Compound, Symmetry, Case, Theory, Remark, Result, experiment
Y3Pd2Au, Cmmm, -, r2SCAN, -, 4d-projected local density of states at the Fermi level per eV per yttrium atom 0.73; 4d-projected local density of states at the Fermi level per eV per palladium atom 0.20; 5d-projected local density of states at the Fermi level per eV per gold atom 0.097, -
Cu-Sn compound Cu3Sn, P63/mmc, "(11-20)-plane biaxial strain: +3%, cell clamped out of plane", LDA+SOC, -, DOS within ~0.2 eV of EF 0.294 states/eV per atom, -
orthorhombic SnS(100)/cubic CsPbBr3(110) heterostructure, -, -, r²SCAN+rVV10 with HSE06 band edges, -, hole barrier from the film into the substrate 0.387 eV; electron barrier from the substrate into the film 0.594 eV, -
C8H8N2O4, P-1, -, r²SCAN+rVV10, -, formation enthalpy -0.28 eV atom⁻¹, -
interface of Ga0.625Al0.375N with In0.3125Al0.4375Ga0.25N grown on In0.0625Ga0.9375N(0001), -, -, HSE06 with spin–orbit coupling, -, electron barrier from the first layer into the second layer -0.747 eV; calculated band gap Eg of the first layer 3.764 eV; calculated band gap Eg of the second layer 2.766 eV, -
Al0.5625Ga0.4375N/GaN on GaN(10−10), -, -, HSE06 with spin–orbit coupling, this method failed a lab check: barrier for holes, hole barrier from the first layer into the second layer -0.337 eV, -
LiCoAsO4, P21/m, -, r²SCAN+U, -, energy separation to the next valence band of the same spin 0.19 eV, -
CuGa2AsSe2, I-4m2, -, r2SCAN, -, stiffness coefficient c11 128 GPa; stiffness coefficient c12 28.8 GPa; stiffness coefficient c13 54.3 GPa; stiffness coefficient c33 101 GPa; stiffness coefficient c44 46.9 GPa; stiffness coefficient c66 23.8 GPa, -
Cs2PaCl6 (cesium protactinium chloride), P-3m1, -, r²SCAN+rVV10, -, electric field gradient Vzz at Cs -1.31 ×10²¹ V/m²; EFG asymmetry (Cs) 0.00; Cs quadrupolar coupling magnitude 0.109 MHz; max. NQR freq. (Cs) 0.023 MHz; electric field gradient Vzz at Cl 2.67 ×10²¹ V/m²; EFG asymmetry (Cl) 0.55, -
CuAgPtNiAl4, Pmmm, -, HSE06, -, formation enthalpy -0.52 eV atom⁻¹, -
HfZrTiNi2Pd2As4, Pm, -, r2SCAN, -, mean Bader atomic volume of hafnium 13.4 Å^3; mean Bader atomic volume of zirconium 14.0 Å^3; mean Bader atomic volume of titanium 10.6 Å^3; mean Bader atomic volume of nickel 12.7 Å^3; mean Bader atomic volume of palladium 18.3 Å^3; mean Bader atomic volume of arsenic 20.8 Å^3, -
wurtzite ZnTe, -, "(0001)-plane biaxial strain: +2.4%, cell clamped out of plane", HSE06, -, calculated energy band gap 2.04 eV, "ZnTe (P63mc): band gap = 2.3 eV (nanostructure, micro-photoluminescence of single nanowires at room temperature)"
K3Bi3PuS8 (potassium bismuth plutonium sulfide), R-3m, -, r²SCAN+rVV10 shifted to the HSE06 gap, -, "calculated absorption onset energy minus bandgap 0.04 eV; absorption threshold for vertical transitions at α = 10 μm⁻¹ 3.68 eV; linear absorption coefficient (direct transitions, 589 nm) 0.50 per μm; ideal solar cell efficiency for a 0.5 μm thick absorber with direct absorption only 15.6 %", -
TlCu(BF4)2, R-3, -, r2SCAN, -, electron DOS mass mde 0.73 m_e; effective density of states for electrons at room temperature 1.6e+19 cm⁻³; energy offset of the second conduction band from the first 2.06 eV; energy spacing of the two uppermost valence bands 0.00 eV, -
Sr2Rh4InGe3 (strontium rhodium indium germanide), P-4m2, -, r2SCAN, -, DOS at the Fermi level 0.46 per eV per atom, -
TlCaSbCl6, P312, -, PBEsol, -, formation enthalpy -1.46 eV atom⁻¹, -